Computed values

| Compound | Symmetry | System | expt. | Theory | Remark | Result |
|---|---|---|---|---|---|---|
| Cu3AsSeS3 | Cm | - | - | HSE06+SOC | - | undoped Seebeck coefficient along the third-best conducting direction at 300 K -70 μV K⁻¹; undoped Seebeck coefficient along the third-best conducting direction at 600 K 96 μV K⁻¹; undoped Seebeck coefficient along the third-best conducting direction at 900 K 143 μV K⁻¹ |
| Al₀.₆₃Li₀.₂₇B₀.₁O₁.₂₃ glass | - | - | - | r2SCAN with HSE06's shift | a learned potential made the glass | computed E_Tauc 5.695 eV; index of refraction at 633 nm 1.621 |
| Ba₃Pd₄Bi₂ | C2/m, no. 12 | - | - | r2SCAN+rVV10 | - | zz component of the Bi electric-field-gradient tensor in its principal axis system -44.3 ×10²¹ V/m²; η of the EFG at Bi 0.07; unsigned quadrupole coupling constant (QCC) of Bi 452 MHz; position of the highest-frequency peak in the bismuth NQR spectrum 75.3 MHz |
| MgCd5S6 | P3m1 | neutral Cd vacancy (site 3 of 5), 48-atom cell, from the pure elements | - | r2SCAN+D4 | - | formation enthalpy 4.64 eV |
| TmMg₇Pd₈Sn₈ | F4̄3m, no. 216 | - | - | DFT-PBEsol | - | PBEsol band gap excluding f states (at the Hubbard-I valence) 0.0 eV |
| cubic perovskite BZO | - | - | highest zone-centre phonon 520 cm⁻¹ (cubic perovskite, ceramic, IR spectroscopy) | revTPSS | without LO-TO splitting | highest phonon wavenumber at q = 0 (without LO–TO splitting) 503 cm⁻¹ |
| SrCo₄B₄ | P4₂/n, no. 86 | - | - | DFT-r2SCAN | - | incompressibility 199 GPa |
| Fr₃YbF₆ | R3̄m, no. 166 | - | - | DFT-r2SCAN | - | magnetic moment 0.10 μB/atom |
| Ba2Pt2Au | C2/c | - | - | DFT-r2SCAN | - | imaginary part of the interband dielectric function at 3 eV 11; imaginary part of the interband dielectric function at 5 eV 7.1 |
| BaCoRuO6 | P312 | - | - | r2SCAN+U | - | zz component of the O electric-field-gradient tensor in its principal axis system 4.47 ×10²¹ V/m²; η of the EFG at O 0.96; unsigned quadrupole coupling constant (QCC) of O 2.77 MHz; position of the highest-frequency peak in the oxygen NQR spectrum 0.737 MHz |
| YNb₃S₆ | P6₃/mcm, no. 193 | - | - | r2SCAN+SOC | The undoped crystal's own electrons and holes change the coefficient by 10 μV/K or more up to 10¹⁸ per cm³ at 600 K and up to 10¹⁹ at 900 K, and the second set's often at heavier doping and lower temperature too. Those values hang on the gap, and on giving electrons and holes the same relaxation time. r2SCAN usually makes a gap too narrow. HSE06 gives these bands a gap of 0.85 eV | Seebeck coefficient S_a of the undoped material at 900 K 31 μV K⁻¹ |
| delafossite PdCrO₂ | - | - | - | r2SCAN+U | - | zz component of the Cr electric-field-gradient tensor in its principal axis system 1.62 ×10²¹ V/m²; η of the EFG at Cr 0.19; unsigned quadrupole coupling constant (QCC) of Cr 5.89 MHz; position of the highest-frequency peak in the chromium NQR spectrum 2.96 MHz; zz component of the O electric-field-gradient tensor in its principal axis system 5.02 ×10²¹ V/m²; η of the EFG at O 0.03 |
| magnesium telluride | Pmmn, no. 59 | - | MgTe (F-43m): band gap 3.5 eV (quoted in the Experimental column of Table 1) | DFT-HSE06 | - | computed E_g 3.24 eV |
| Ag₃PtCl₂F₆ | C2/m, no. 12 | - | - | DFT-r2SCAN | - | ρλ product along the least favorable axis 81.1 ×10⁻¹⁶ Ω m²; current spin polarization -27 % |
| silver(I) phosphate | Pmn2₁, no. 31 | - | - | DFT-r2SCAN | - | frequency of the most intense IR-active phonon 941 cm⁻¹; intensity of the strongest IR band 1050 km/mol; infrared intensity sum 4193 km/mol; maximum polar LO phonon wavenumber 1049 cm⁻¹ |
| LiZrNO | Pmmn, no. 59 | - | - | DFT-r2SCAN | - | formation enthalpy -2.37 eV per atom |